First-principles data

| formula | space group | system | expt. | method | remark | Sommerfeld parameter γ [mJ/(mol K²)] |
|---|---|---|---|---|---|---|
| Cu3NiPt2 | Pmmm | - | - | PBEsol+DMFT | - | 24.348 |
| LaCoSn6 | P4/mmm | at 1.5 GPa | - | PBEsol+DMFT | - | 19.056 |
| Cu2InRhSc4 | R-3m | - | - | PBEsol+DMFT | - | 10.392 |
| Y2Ir2Co | Immm | at 15 GPa | - | PBEsol+DMFT | - | 32.000 |
| Cl3Cu | C2/m | - | - | PBEsol+DMFT | not the ground state | 14.664 |
| CoIr(001) surface | I41/amd | 5.6 Å film | - | PBEsol+DMFT | - | 12.592 |
| Au2Fe3Ho | P6/mmm | on the lattice of HoFe3Cu2 | - | PBEsol+DMFT | - | 78.84 |
| La4NiPdN4 | Cmmm | +2.4% biaxial strain in the (001) plane | - | PBEsol+DMFT | - | 0.40 |
| Zr2Ni4GaSb | P-3m1 | -1% uniaxial strain along [1-100] | - | PBEsol+DMFT | - | 11.992 |
| LaNiSiSn | Cmcm | +5.4% shear strain between [100] and [010] | - | PBEsol+DMFT | - | 3.972 |
| LaNi2P2 | I4/mmm | - | Sommerfeld coefficient = 7.4 mJ/(mol K²) (at low temperatures, from the heat capacity, on a polycrystal) | PBEsol+DMFT | - | 4.700 |
| CaO4Ti2 | Cmcm | +0.5% biaxial strain in the (001) plane | - | PBEsol+DMFT | - | 10.906 |
| Pt2Ti | - | (010)-oriented slab, about 8 Å thick, with Pd for the outermost Pt | - | PBEsol+DMFT | - | 9.816 |
| SrCoMgGa2 | P4/mmm | - | - | PBEsol+DMFT | - | 13.005 |
| Co2PtSiGe | Amm2 | at 6 GPa | - | PBEsol+DMFT | - | 16.665 |
| CoTi | Pm-3m | -1% biaxial strain in the (110) plane | - | PBEsol+DMFT | - | 9.400 |
| AlRu4Ti3(100) surface | I4/mmm | 4.3 Å film | - | PBEsol+DMFT | - | 25.752 |
| Fe6GaGe | P-6m2 | -2% biaxial strain in the (0001) plane | - | PBEsol+DMFT | - | 197.44 |
| CoCuNiTi | F-43m | on the lattice of TiCoCuAl | - | PBEsol+DMFT | - | 17.364 |
| NbFe2In | Fm-3m | (110) surface, 8.6 Å film | - | PBEsol+DMFT | - | 40.72 |
| AsCTi3 | Cmcm | - | - | PBEsol+DMFT | - | 5.940 |
| CNbTi | P-3m1 | P-3m1 order with 25% unlike pairs | - | PBEsol+DMFT | - | 9.486 |
| CrIr6Mo | P4/mmm | - | - | PBEsol+DMFT | - | 44.008 |
| Mg6NiPd4Pt | I4/mmm | +0.8% uniaxial strain along [001] | - | PBEsol+DMFT | - | 8.94 |